| compound | symmetry | system | functional | remark | result | measured |
|---|---|---|---|---|---|---|
| VSb2 | I4/mcm | - | r2SCAN meta-GGA | - | D(E) averaged from about 0.2 eV below to about 0.2 eV above EF 0.709 states/eV per atom | - |
| In3P2As | I-4m2 | - | HSE06@PBE | - | theoretical widest band gap in the vicinity of the Fermi level 1.076 eV; theoretical E_LUMO − E_HOMO 1.076 eV | - |
| In3SbSeS2 | P3m1 | - | HSE06 hybrid DFT | - | theoretical Eg (direct) 0.20 eV | - |
| CaGaSiH | P3m1 | - | GGA-PBEsol | - | density ρ 3.498 g cm⁻³; ⟨dNN⟩ 2.066 Å; cell parameter a 4.056 Å; c-axis length 4.627 Å; average distance from the Ca site to its 3 nearest neighbors 2.360 Å | a = 4.091, c = 4.763 Å (diffraction) |
| ScWC2 | I4_1/amd | - | r2SCAN meta-GGA | - | modulus of rigidity (G) 203 GPa; Young's modulus 490 GPa | - |
| 3C-GaP | - | under biaxial strain of -1.5% in the (001) plane | PBEsol on HSE06 bands+SOC | - | electron mobility averaged over all directions at 300 K 367.9 cm²/(V s); average electron mobility μe parallel to the strain plane at 300 K 300.5 cm²/(V s); out-of-plane component of the electron mobility μn under in-plane strain (300 K) 502.8 cm²/(V s); one-third of the trace of the hole mobility tensor at 300 K 381.7 cm²/(V s); average hole mobility in the strained plane at 300 K 394.4 cm²/(V s); μh,⊥ (⊥ to strained plane, T = 300 K) 356.2 cm²/(V s) | unstrained GaP (F-43m): electron mobility = 160 cm²/(V s) (low-field), hole mobility = 135 cm²/(V s) (295 K, Hall mobility) |
| NaMg2AlTe4 | Pmn21 | - | HSEsol | - | E_f -0.89 eV atom⁻¹ | - |
| Li2Cr2O7 | P-31m | - | r2SCAN meta-GGA | - | density ρ 2.55 g cm⁻³; E_coh 4.70 eV atom⁻¹ | - |
| Co2TaWTe2 | R3m | - | r2SCAN+rVV10 | - | volume per atom 20.9 Å^3/atom | - |
| TaNbC2 | P-6m2 | - | r2SCAN meta-GGA | without LO-TO splitting | top zone-centre optical mode 674 cm⁻¹ | - |
| V2Co2GaSb | I-42d | - | r2SCAN+rVV10 | - | volume per atom 14.7 Å^3/atom | - |
| MnFe2As3 | P6_3/mcm | - | r2SCAN meta-GGA | - | density ρ 6.98 g cm⁻³; formation energy ΔEcp relative to the most competing phases 61 meV atom⁻¹; E_coh 3.69 eV atom⁻¹; density of states at the Fermi level 0.50 per eV per atom | - |
| TeClF5 | P-1 | - | r2SCAN+rVV10 | - | volume per atom 16.8 Å^3/atom | - |
| Cs2S2 | Immm | - | r2SCAN meta-GGA | - | volume per atom 43.1 Å^3/atom | volume = 43.97 Å³/atom (diffraction) |
| InSb3Te6 | Cm | 2D sheet, number of layers: 1 | PBE+D3(BJ) | - | cleaving energy 0.47 J m⁻² | - |
| W2Se3Te | P2_1/m | 2D sheet, number of layers: 1 | PET-MAD-S 1.6+D3(BJ) (machine-learned potential) | - | cleaving energy 0.41 J m⁻² | - |
| Ba3CuPdO5 | Cmmm | - | r2SCAN meta-GGA | - | maximum atomic magnetic moment μ_max 0.48 μB; net magnetization 0.00 T; energy of the lowest non-ferromagnetic order relative to the ferromagnetic state -73 meV per magnetic atom | - |
| Tl2MoO4 | P-1 | - | r2SCAN+rVV10 | - | density ρ 7.40 g cm⁻³; formation energy ΔEcp relative to the most competing phases 10 meV atom⁻¹; E_coh 4.83 eV atom⁻¹ | - |
| SbAsS3 | Pnn2 | - | HSE06 hybrid DFT | - | theoretical Eg (direct) 2.43 eV | - |
| KBe2BO3F2 | R32 | V_{F} (q = 0), 36-atom cell, chemical potentials of the pure elements | GGA-PBEsol | - | ΔEf 6.69 eV | - |
| As4P | Cm | neutral As vacancy (site 3 of 8), 30-atom cell, P-rich | PET-OMat-S (machine-learned potential) | doubtful: it includes the strain energy of another functional's geometry | ΔEf 0.88 eV | - |
| purple gold (AuAl2) | - | - | GGA-PBEsol | - | volume per atom 18.0 Å^3/atom | volume = 18.00 Å³/atom (diffraction) |
| ScHf3Si4 | Pm | - | r2SCAN+rVV10 | - | magnetization M 0.00 μ_B/atom | - |
| Zr2CBi | P6_3/mmc | - | r2SCAN meta-GGA | - | room-temperature resistivity 21.0 uOhm cm | - |
| Cd2TiSnO6 | R3 | - | r2SCAN meta-GGA | doubtful: it includes the strain energy of another functional's geometry | alloy formation enthalpy from the R-3 parent compounds CdTiO3 and CdSnO3 25.06 meV atom⁻¹ | - |
| UScCoIr5 | P4/mmm | - | GGA-PBE | - | volume per atom 15.6 Å^3/atom | - |
| Mg3In | P6_3/mmc | - | r2SCAN meta-GGA | - | D(E) averaged from about 0.4 eV below to about 0.4 eV above EF 0.392 states/eV per atom | - |
| HfZrSeS5 | Pm | - | HSE06 hybrid DFT | - | theoretical Eg (direct) 1.72 eV | - |
| SrAc2Te4 | C2/m | - | r2SCAN+rVV10 | - | magnetization M 0.00 μ_B/atom | - |
| Rb2PdO2 | I4/mmm | - | r2SCAN meta-GGA | - | maximum atomic magnetic moment μ_max 0.80 μB; net magnetization 0.00 T; energy of the lowest non-ferromagnetic order relative to the ferromagnetic state -5 meV per magnetic atom | - |
| Na2Ba2La4O9 | R-3m | - | r2SCAN meta-GGA | - | theoretical Eg (direct) 3.75 eV | - |
| CoSCl | Pmmn | - | r2SCAN+rVV10 | - | E_f -0.71 eV atom⁻¹ | - |